Computed values

Task: estimate the r2SCAN+rVV10 result for Cl2H5NV (Cmcm).
Answer: computed band-gap energy 2.40 eV

Experimentally, GaTe2Tl (I4/mcm) has a band gap of 0.84 eV (thermal gap from electrical transport).
Task: estimate the DFT-HSE06 result for GaTe2Tl (I4/mcm).
Answer: computed band-gap energy 0.92 eV

Task: estimate the AM05+SOC result for N3VW2 (P-6m2) (at the lattice parameters of Nb2VN3).
Answer: computed band-gap energy 0.00 eV

In experiments on LaMg (Pm-3m), the band gap is 0 eV (a metal, no gap).
Task: estimate the WC result for B2 LaMg (Pm-3m).
Answer: computed band-gap energy 0.00 eV

Task: estimate the DFT-HSE06 result for Br6GeTl2 (Fm-3m).
Answer: computed band-gap energy 1.23 eV

Task: estimate the r2SCAN+rVV10 result for Al2ScZn10 (Immm).
Answer: computed band-gap energy 0.00 eV

When MnSe (NaCl type, Fm-3m) is measured, the band gap is 2.5 eV.
Q: What does DFT-HSE06 give for NiAs-type MnSe?
A: The computed band-gap energy is 2.05 eV.

Q: What does PBE+D3(BJ) give for Na2O (Fm-3m) (at 5 GPa)?
A: The computed band-gap energy is 2.46 eV.